First-principles data

We ran PBEsol, Reuss's bound at 300 K on Nd3Gd(BO3)4 in #6 and found that its PBEsol-calculated K_Reuss at room temperature is 111.7 GPa. We ran DFT-r2SCAN on UCoSi in #62 and found that its ΔE_f is -0.5 eV per atom. When Zr2Co in I4/mcm is calculated with PBEsol, at 300 K with vibrations, the atomic volume at room temperature with phonon contributions (PBEsol) is 17.78 Å³ per atom. Experiment gives it a volume of 18.62 Å³/atom (diffraction). We ran DFT-PBEsol on rhombohedral Al4C3 in R-3m (-2.4% biaxial strain in the (0001) plane) and found that its lowest q = 0 optical phonon frequency ν_opt (minus sign if imaginary) is 163.9 1/cm, its direction-averaged lattice contribution to the thermal conductivity at room temperature is 34.71 W/m-K, its in-plane (⊥ c) lattice thermal conductivity at room temperature is 38.02 W/m-K, its lattice contribution to the c-axis thermal conductivity at room temperature is 28.08 W/m-K and its mean κ_lat of the monoisotopic crystal at room temperature is 34.80 W/m-K. When Ti2AlC MAX phase in #194 (at 15 gigapascals) is calculated with DFT-PBEsol, the lattice constant a is 2.955 Å, the unit cell dimension c is 13.22 Å, the ρ_calc is 4.476 g/cm3, the average nearest-neighbor distance ⟨d_NN⟩ is 2.227 Å, the d_min(Ti–first shell) is 2.050 Å and the distance from Ti to its farthest first-shell neighbor is 2.050 Å. When Ti2AlC (211 MAX phase, P63/mmc) at ambient pressure is measured, the density is 4.1 g/cm³. When Ti2AlC (MAX phase, P63/mmc) at ambient pressure is measured, a = 3.04, c = 13.6 Å. When the (110) face of ZrPtSi in #216 (10.7-Å-thick slab) is calculated with DFT-PBEsol, the surface IP is 3.9 eV. When M'-LuTaO4 in #13 is calculated with DFT-HSE06, the calculated band gap is 5.8 eV. When CaIr2Si2 in #139 (wavelength: 532, thickness: 10) is calculated with PBEsol, for the best-conducting or the mean polarisation, the energy of the first plasmon for the polarisation of highest conductivity or averaged over polarisations is 17.65 eV. When Ta2Be3Sb in #194 is calculated with DFT-r2SCAN, the ρ_calc is 10.57 g/cm3, the cohesive energy per atom is 5.07 eV per atom and the density of states at the Fermi level is 0.27 per eV per atom. We ran G0W0@r2SCAN on LiBePO4 in Pc and found that its minimum direct G0W0 band gap (r2SCAN starting point) is 10.42 eV and its energy difference between the lowest direct and fundamental quasiparticle gaps (G₀W₀, r²SCAN starting point) is 0.17 eV. When LiBiSe2 in P-3m1 is calculated with HSEsol, the calculated direct gap E_g^dir is 1.57 eV, the bandgap calculated with spin–orbit coupling (SOC) is 0.83 eV, the ρ_calc is 6.60 g/cm3 and the energy relative to competing phases is 27 meV/atom. When Na2Mo2O7 in P21 is calculated with r2SCAN+rVV10, the dn_avg/dP is 17.98 10⁻³ per GPa, the maximum stress-optic coefficient is 37.4 per TPa, the maximum acousto-optic figure of merit M_2 for longitudinal waves is 67.68 10⁻¹⁵ s³/kg and the largest Brillouin scattering figure of merit n⁷p²/ρv is 1137.7 10⁻⁹ m² s/kg. When ZnIn2Te4 in #82 is calculated with r2SCAN+rVV10, the net magnetic moment μ is 0.0 μB per atom. We ran r2SCAN+rVV10 on CaSn3GeTe5 in #8 and found that its CBM effective mass is 0.20 m_0. When AuSn3Sb6 in #166 is calculated with DFT-r2SCAN, the solar absorptance of a flat surface is 13 %, the plasmonic figure of merit −ε′/ε″ at 633 nm is 2.03, the reflectivity at 633 nm is 87 %, the T_vis (daylight, 10 nm thick film) is 15 %, the reflectance difference between polarizations at 633 nm is 2 points and the mean interband contribution to Im ε between 800 and 2500 nm is 95.5. We ran r2SCAN+rVV10 on SiCCl2F6 in #4 and found that its energy relative to competing phases is 25 meV/atom and its cohesive energy per atom is 4.31 eV per atom. When SmAsTe in #62 is calculated with DFT-HSE06 (remark: 4f levels left out), the calculated band gap is 0.5 eV. We ran r2SCAN+rVV10 on Cs2HfO3 in #63 and found that its calculated band gap is 4.5 eV. When GdIn3 in Pm-3m is calculated with DFT-r2SCAN, the ρ_calc is 8.38 g/cm3, the energy relative to competing phases is -108 meV/atom, the cohesive energy per atom is 3.33 eV per atom and the density of states at the Fermi level is 0.46 per eV per atom. When polar orthorhombic HfO2 in #29 (uniaxial [100] strain of +0.5%) is calculated with DFT-PBE, the calculated direct band gap is 4.574 eV. When unstrained HfO2 (monoclinic, P21/c) is measured, the smallest direct gap is 5.61 eV (powder, 300 K, diffuse reflectance). When AgCuTi2 in #156 is calculated with DFT-r2SCAN, the ρ_calc is 6.908 g/cm3, the average nearest-neighbor distance ⟨d_NN⟩ is 2.696 Å, the lattice constant a is 2.915 Å, the unit cell dimension c is 8.728 Å and the mean distance between the titanium site and the 12 closest atoms is 2.840 Å. We ran DD-r2SCANH with spin-orbit coupling on Cd(OH)Br in #14 and found that its calculated band gap is 5.2 eV. When CaLaIn4 in P63/mmc is calculated with DFT-r2SCAN, the net magnetic moment μ is 0.0 μB per atom. We ran LDA+U on a sheet of CrGaS2Br2 in Pmm2 (1 layer) and found that its largest on-site spin moment is 2.928 μB. When alpha′-Ag3In in Pm-3m (at 7.5 GPa) is calculated with PET-OMAD-S (machine-learned potential), the bulk modulus B is 139 GPa. When CsH4BO4 in P4/n is calculated with DFT-PBE, the ρ_calc is 3.04 g/cm3 and the cohesive energy per atom is 4.39 eV per atom. When ThPt2Si2 in #129 is calculated with DFT-r2SCAN, the net magnetic moment μ is 0.0 μB per atom. When LiFe3O6 in R3 is calculated with PBE+U, the ρ_calc is 4.46 g/cm3. We ran GW (G0W0@PBE) on ScInN2 in #156 and found that its calculated band gap is 2.0 eV. When TeO2 in #19 is calculated with DFT-r2SCAN, the high-frequency relative permittivity is 4.70. In experiments on TeO2 (alpha, tetragonal paratellurite, P41212), the electronic permittivity is 5.38 (single crystal, along c, 300 K, FT-IR reflectance). When AcPdSi3 in #107 is calculated with DFT-r2SCAN, the ρ_calc is 7.18 g/cm3, the energy relative to competing phases is -8 meV/atom, the cohesive energy per atom is 5.00 eV per atom and the density of states at the Fermi level is 0.23 per eV per atom. We ran DFT-PBE on L12 LuAl3 and found that its average volume per atom is 18 Å³ per atom.